{"compound": "orthorhombic CaZrO3", "space_group": "Pnma, #62", "measured": "formation enthalpy -1776 kJ/mol, or -3.682 eV/atom (powder, 298.15 K, hydrofluoric acid solution calorimetry)", "method": "r2SCAN", "formation enthalpy [eV per atom]": -3.60}
{"compound": "BeFeF5", "space_group": "C2/c", "method": "r2SCAN+U", "formation enthalpy [eV per atom]": -2.99}
{"compound": "tetragonal CrB", "measured": "CrB (orthorhombic, Cmcm): formation enthalpy -75.4 kJ/mol", "method": "r2SCAN", "formation enthalpy [eV per atom]": -0.42}
{"compound": "ScPt4AuGe", "space_group": "P4/mmm, #123", "system": "treated as non-magnetic", "method": "r2SCAN", "formation enthalpy [eV per atom]": -0.78}
{"compound": "HfW3N", "space_group": "P4/nmm, #129", "method": "r2SCAN", "formation enthalpy [eV per atom]": -0.71}
{"compound": "InGaO3", "space_group": "R3c, #161", "method": "HSE06", "formation enthalpy [eV per atom]": -1.74}
{"compound": "TlYbS2", "space_group": "R-3m, #166", "method": "r2SCAN", "formation enthalpy [eV per atom]": -1.51}
{"compound": "LiAlGeO4", "space_group": "I-4, #82", "method": "PBEsol", "formation enthalpy [eV per atom]": -2.33}
{"compound": "Ta4V2Ni3Si3", "space_group": "Amm2, #38", "method": "r2SCAN", "formation enthalpy [eV per atom]": -0.52}
{"compound": "ZrI2", "space_group": "R3m, #160", "measured": "ZrI2 (phase not stated): formation enthalpy -259 kJ/mol (298 K)", "method": "vdW-DF3-opt2", "formation enthalpy [eV per atom]": -0.92}
{"compound": "Co2IrAl3", "space_group": "P-3m1", "method": "LAK", "remark": "doubtful: it includes the strain energy of another functional's geometry", "formation enthalpy [eV per atom]": -0.66}
{"compound": "CuZr4Se8", "space_group": "F-43m, #216", "method": "PBE", "formation enthalpy [eV per atom]": -1.23}
{"compound": "EuCuIn4", "space_group": "Cmcm, #63", "method": "r2SCAN", "formation enthalpy [eV per atom]": -0.37}
{"compound": "ThIrSb", "space_group": "P63mc, #186", "method": "r2SCAN", "formation enthalpy [eV per atom]": -0.99}
{"compound": "Li4Fe3RuO8", "space_group": "Pm, #6", "method": "r2SCAN+U", "formation enthalpy [eV per atom]": -1.81}
{"compound": "Hf2SiAsTe2", "space_group": "P-4m2, #115", "method": "r2SCAN", "formation enthalpy [eV per atom]": -0.83}
{"compound": "Y3O3ICl2", "space_group": "C2/m, #12", "method": "r2SCAN+rVV10", "formation enthalpy [eV per atom]": -3.33}
{"compound": "NaMnF3", "space_group": "Pnma, #62", "method": "r2SCAN+U", "formation enthalpy [eV per atom]": -2.97}
{"compound": "Na2PdS2", "space_group": "Cmc21, #36", "method": "r2SCAN", "formation enthalpy [eV per atom]": -1.00}
{"compound": "ScIr2BeB", "space_group": "I4mm, #107", "method": "r2SCAN", "formation enthalpy [eV per atom]": -0.78}
{"compound": "SrGeO3", "space_group": "Pm-3m", "method": "HSE06", "formation enthalpy [eV per atom]": -2.27}
{"compound": "LiPt2O3", "space_group": "C2/m, #12", "system": "treated as non-magnetic", "method": "r2SCAN", "formation enthalpy [eV per atom]": -0.83}
{"compound": "Li2Al", "space_group": "Cmcm", "method": "r2SCAN+rVV10", "formation enthalpy [eV per atom]": -0.16}
{"compound": "KLaO2", "space_group": "R-3m, #166", "method": "LAK", "remark": "doubtful: it includes the strain energy of another functional's geometry", "formation enthalpy [eV per atom]": -2.96}
{"compound": "NaRu2As2", "space_group": "I4/mmm", "system": "no spin", "method": "r2SCAN", "formation enthalpy [eV per atom]": -0.42}
{"compound": "V2IrB2", "space_group": "Cmmm, #65", "method": "r2SCAN", "formation enthalpy [eV per atom]": -0.75}
{"compound": "Y6FeTe2", "space_group": "P-62m", "method": "PBE", "formation enthalpy [eV per atom]": -0.63}
{"compound": "Hf2TiN3", "space_group": "P-3m1, #164", "method": "rev-vdW-DF2", "remark": "doubtful: it includes the strain energy of another functional's geometry", "formation enthalpy [eV per atom]": -2.06}
{"compound": "CaBAsO5", "space_group": "P31, #144", "method": "r2SCAN", "formation enthalpy [eV per atom]": -2.37}
{"compound": "Sr3EuS4", "space_group": "Pm-3m, #221", "method": "PBE", "formation enthalpy [eV per atom]": -2.16}
{"compound": "In6NP3Sb2", "space_group": "P3m1, #156", "method": "PBE", "formation enthalpy [eV per atom]": 0.02}
{"compound": "YRh3Al", "space_group": "Pm-3m, #221", "method": "PET-OMAD-S (machine-learned potential)", "formation enthalpy [eV per atom]": -0.29}